Computed values

Formula & Symmetry & System & Functional & Remark & Result & experimental value \\
\hline
RbMgUBr$_6$ & #163 & - & r2SCAN+U & - & effective mass of conduction electrons within the a–b plane 4.2 mₑ & - \\
VW$_2$Si$_6$ & #21 & neutral vacant vanadium site, 36-atom cell, chemical potentials of the pure elements & r2SCAN+SOC & - & formation enthalpy 3.11 eV & - \\
TaSn4Se10 & P-3m1 & Nb substituting for Sn (site 2 of 2), 1 in 12 & r2SCAN+D3(BJ) & - & cell parameter a 3.760 angstrom; lattice constant c 31.08 angstrom; average distance from the dopant site to its 6 nearest neighbors 2.601 angstrom; relative change in volume per atom -0.301 % & - \\
Ti2V2C3 & C2/m & neutral Ti vacancy, Ti-rich & r²SCAN & - & unrelaxed formation energy E$_f$ 6.71 eV & - \\
L12 scandium trialuminide & - & - & MS2 & - & E$_{form}$ -0.46 eV/atom & formation enthalpy -174 kJ/mol (L12 ordered cubic, 300 K) \\
La2AgAl7 & P-4m2 & - & r²SCAN & - & electronic density of states at the Fermi level N(E$_F$) 0.27 per eV per atom & - \\
SrAgAuZn$_2$ & #44 & - & r²SCAN & - & shear modulus 16.0 GPa; elastic modulus (E) 44.3 GPa; Poisson's coefficient ν 0.39; mass density 8.12 g/cc; bulk modulus (K) 63.0 GPa; universal elastic anisotropy index 0.35 & - \\
Pr$_3$NS$_3$ & #62 & - & r²SCAN & 4f levels left out & E_above_hull 0.0 meV per atom; mass density 5.30 g/cc & - \\
Sc4O & Pm-3m & - & r²SCAN & - & logarithmic derivative of the magnetic moment with respect to volume 0.84; bulk modulus (K) 82.7 GPa & - \\
sodium trithiophosphate & #36 & electron transport & HSE06+SOC & - & thermopower S with 1e+18 carriers/cm³ at 300 K -430 μV/K; thermopower S with 1e+19 carriers/cm³ at 300 K -238 μV/K; thermopower S with 1e+20 carriers/cm³ at 300 K -87 μV/K; thermopower S with 1e+21 carriers/cm³ at 300 K -42 μV/K & - \\
WNi$_{14}$Ga & #123 & - & r2SCAN+SOC & - & tungsten orbital moment m$_{orb}$ for S ∥ c 0.000 μ_B; W orbital magnetic moment (spin quantization axis along a) -0.003 μ_B & - \\
Ba$_2$CaOsO$_6$ & #225 & - & r²SCAN & - & color coordinate L* 50; redness (a*) -1; b* (CIELAB color) -8; C* (CIELAB color) 8 & - \\
FeIr2Zn & C2/m & - & r²SCAN & - & magnetic moment at the Fe site 3.22 μ_B; magnetic moment at the Ir site 0.34 μ_B & - \\
Ra2BiNbO6 & R-3 & - & r²SCAN & - & conduction-band effective mass 1.20 mₑ & - \\
Cs$_2$Pb$_2$STe$_2$ & #12 & (010) facet, thickness t = 5.2 Å & GAM & doubtful: it includes the strain energy of another functional's geometry & surface formation energy 0.13 J/m2 & - \\
melt-quenched amorphous Sn$_{0.39}$Al$_{0.31}$Ga$_{0.3}$O$_{1.695}$ & - & - & r2SCAN+rVV10 & a learned potential made the glass & Cahill minimum lattice thermal conductivity at 300 K 1.1 W/m·K; Cahill-Pohl minimum thermal conductivity at high temperature 1.3 W/m·K; compressional wave velocity 5.90 km/s; v$_T$ 3.12 km/s & - \\